r2SCAN predicts that Ca3LaRh4Sn8 (Cm, No. 8) (at a pressure of 2 GPa) has a mean atomic volume of 22.0 Å³ per atom.
WC predicts that NaFeS3 (R-3) (+2% biaxial strain in the (0001) plane) has a mean atomic volume of 19.2 Å³ per atom.
r2SCAN gives Ir2TiGa (I4/mmm, No. 139) a mean atomic volume of 14.3 Å³ per atom.
HSE06 gives Tl2Ag2SeTe (P-6m2, No. 187) a mean atomic volume of 29.0 Å³ per atom.
r2SCAN predicts that stannite Cu2HgGeS4 (I-42m, No. 121) (-1% (100) biaxial strain) has a mean atomic volume of 19.7 Å³ per atom. Experimentally, unstrained Cu2HgGeS4 (I-42m) has a volume of 19.84 Å³/atom (diffraction).
HSEsol gives In4AlAsSb4 (R3m, No. 160) a mean atomic volume of 31.6 Å³ per atom.
r²SCAN+D3(BJ) predicts that C14H14N4O6 (P-1, No. 2) (under uniaxial strain of -1.2% in the [010] direction) has a mean atomic volume of 8.7 Å³ per atom. Measurements on unstrained C14H14N4O6 (P-1) find a volume of 9.58 Å³/atom (150 K, diffraction).
PBEsol gives Ir3Ni2Cu (P3m1, No. 156) a mean atomic volume of 12.7 Å³ per atom.